Computed values

HSE06 hybrid DFT run on Rb2Ga2O(PO4)2 in P-1 finished: theoretical Eg (direct) = 6.12 eV, theoretical SOC-corrected band gap = 5.96 eV
HSE06 hybrid DFT run on triclinic C28H24Cu2N6O12 in P-1, triclinic finished: theoretical Eg (direct) = 3.53 eV
HSE06 hybrid DFT run on tetragonal PbO in P4/nmm, tetragonal finished: theoretical Eg (direct) = 2.97 eV, theoretical SOC-corrected band gap = 2.19 eV [lab value: smallest direct gap = 2.84 eV (300 K, optical absorption), band gap = 1.94 eV (300 K, optical absorption)]
HSE06 hybrid DFT run on cubic Cs2PCl6 in Fm-3m, cubic finished: theoretical Eg (direct) = 1.07 eV
HSE06 hybrid DFT run on rhombohedral ZnHg4Te5 in R3m, rhombohedral finished: theoretical Eg (direct) = 0.23 eV
HSE06 hybrid DFT run on cubic VAg3Te4 in P-43m, cubic finished: theoretical Eg (direct) = 1.34 eV, theoretical SOC-corrected band gap = 1.09 eV, theoretical direct gap Eg,dir with spin-orbit coupling included = 1.34 eV
HSE06 hybrid DFT run on hexagonal CaP in P-62m, hexagonal finished: theoretical Eg (direct) = 1.74 eV, theoretical SOC-corrected band gap = 0.98 eV
HSE06 hybrid DFT run on orthorhombic Ba2SeS in Pmmn, orthorhombic finished: theoretical Eg (direct) = 2.89 eV, theoretical SOC-corrected band gap = 2.79 eV